Crystal; Space group; Method; Clamped-ion permittivity ε∞ computed with the r2SCAN functional; measured
c-Si; -; r²SCAN; 11.71; electronic permittivity = 12
triclinic K₄Te₃S₃; P1; r²SCAN; 6.57; -
γ-CuI; -; r²SCAN; 5.77; electronic permittivity = 5.5 (optical dielectric constant)
monoclinic TaLaO₄; C2/c; r²SCAN; 4.31; TaLaO4 (monoclinic P21/c): electronic permittivity = 4.63 (ceramic, 300 K, infrared reflectivity fit)
orthorhombic SnZrO₄; Cmmm; r²SCAN; 4.32; -
monoclinic GeSiAs₂; Cm; r²SCAN; 9.54; -
monoclinic CdAg₂SiS₄; Pc; r²SCAN; 5.81; -
trigonal Ca₂SrO₃; P-3m1; r²SCAN; 3.54; -
Ca5Al2Sb6; Pbam; r²SCAN; 11.69; -
inverse spinel TiMg₂O₄; Imma; r²SCAN; 3.87; -
monoclinic CdMg₂Te₃; Cc; r²SCAN; 5.64; -
KAuH3; I4/mmm; r²SCAN; 6.89; -